CsRbN<sub>3</sub>I in P42<sub>1</sub>2, No. 90
functional: r²SCAN+D3(BJ)
static dielectric constant ε<sub>0</sub>: 6

MgV4O8 in Pm
functional: r²SCAN+U and HSE06
static dielectric constant ε<sub>0</sub>: 27

InGaSTe<sub>2</sub> in Cc, No. 9
functional: r²SCAN+D3(BJ)-ATM
static dielectric constant ε<sub>0</sub>: 12

orthorhombic LiCuVO<sub>4</sub>
functional: HSE06+D3
static dielectric constant ε<sub>0</sub>: 12
experimental value: static permittivity 7.4 (single crystal, along a, 2 K, linear background of quasi-static polarisation loops)

Rb2Li2CaZnSe4 in C222
functional: DFT-PBEsol
static dielectric constant ε<sub>0</sub>: 11

Mg3CdSSeTe2 in Cm
functional: DFT-PBEsol
static dielectric constant ε<sub>0</sub>: 8

Li2GeSe3 in Imm2
functional: DFT-PBEsol
remark: doubtful
static dielectric constant ε<sub>0</sub>: 9

CaMg2Se3 in Immm
functional: DFT-PBEsol
static dielectric constant ε<sub>0</sub>: 18

Cs6Te2SeS in P3, on the lattice of Fr6Te2SeS
functional: DFT-r2SCAN
static dielectric constant ε<sub>0</sub>: 8

barium bismuth niobium oxide Ba<sub>2</sub>BiNbO<sub>6</sub> in C2/m, No. 12, -0.8% uniaxial strain along [001]
functional: DFT-PBEsol
static dielectric constant ε<sub>0</sub>: 136

chalcopyrite ZnGeAs<sub>2</sub>
functional: DFT-r2SCAN
static dielectric constant ε<sub>0</sub>: 15

KPuO2(CO3) in P63/mmc
functional: r²SCAN and HSE06
static dielectric constant ε<sub>0</sub>: 6

hafnium titanium rhodium arsenide Hf<sub>3</sub>TiRh<sub>4</sub>As<sub>4</sub> in P-43m, No. 215
functional: DFT-PBEsol
remark: doubtful
static dielectric constant ε<sub>0</sub>: 24

MgTe in P42/mnm
functional: r²SCAN and r²SCAN+rVV10
static dielectric constant ε<sub>0</sub>: 7
experimental value: MgTe (β, wurtzite, P63mc): static permittivity 6.1

Li<sub>2</sub>Zn<sub>2</sub>AsP in Cm, No. 8, +1.2% uniaxial strain along [100]
functional: DFT-r2SCAN
static dielectric constant ε<sub>0</sub>: 20

KLiSi2O5 in P21
functional: DFT-r2SCAN
static dielectric constant ε<sub>0</sub>: 7

GeSiO<sub>4</sub> in I-4, No. 82
functional: DFT-r2SCAN
static dielectric constant ε<sub>0</sub>: 4

CN in Pnnm
functional: DFT (LDA)
static dielectric constant ε<sub>0</sub>: 7

barium scandium oxide Ba<sub>2</sub>Sc<sub>2</sub>O<sub>5</sub> in C2/m, No. 12, on the lattice of Ba2In2O5
functional: DFT-r2SCAN
static dielectric constant ε<sub>0</sub>: 18

barium indium tin oxide BaIn<sub>2</sub>SnO<sub>6</sub> in R3, No. 146
functional: DFT-r2SCAN
static dielectric constant ε<sub>0</sub>: 13

Ag2CdSiS4 in I-42m
functional: DFT-PBEsol
remark: doubtful
static dielectric constant ε<sub>0</sub>: 10

MgZn<sub>3</sub>S<sub>3</sub>Se in R3m, No. 160
functional: DFT-r2SCAN
static dielectric constant ε<sub>0</sub>: 8

tantalum ruthenium phosphide TaRuP in F-43m, No. 216
functional: DFT-PBEsol
static dielectric constant ε<sub>0</sub>: 30

InGaAl4P2Sb4 in Cm
functional: DFT-PBEsol
remark: doubtful
static dielectric constant ε<sub>0</sub>: 14

KMgAsCl<sub>6</sub> in P312, No. 149, on the lattice of KMgSbCl6
functional: DFT-r2SCAN
static dielectric constant ε<sub>0</sub>: 17

scandium indium aluminum nitride ScInAl<sub>2</sub>N<sub>4</sub> in C2/m, No. 12
functional: DFT-PBEsol
static dielectric constant ε<sub>0</sub>: 31

YScCF<sub>2</sub> in P3m1, No. 156
functional: DFT-r2SCAN
static dielectric constant ε<sub>0</sub>: 27

AuAsO<sub>4</sub> in C2/c, No. 15
functional: DFT-r2SCAN
static dielectric constant ε<sub>0</sub>: 6

barium indium phosphide Ba<sub>3</sub>In<sub>2</sub>P<sub>4</sub> in C2/c, No. 15
functional: DFT-PBEsol
remark: doubtful
static dielectric constant ε<sub>0</sub>: 21

cesium lithium hafnium fluoride CsLiHfF<sub>6</sub> in P312, No. 149
functional: DFT-r2SCAN
static dielectric constant ε<sub>0</sub>: 6

BaFe<sub>2</sub>(P<sub>2</sub>O<sub>7</sub>)<sub>2</sub> in C2/c, No. 15
functional: r²SCAN+U and HSE06
static dielectric constant ε<sub>0</sub>: 11

iron indium tin oxide Fe<sub>2</sub>InSnO<sub>6</sub> in P1, No. 1
functional: r²SCAN+U and HSE06
static dielectric constant ε<sub>0</sub>: 14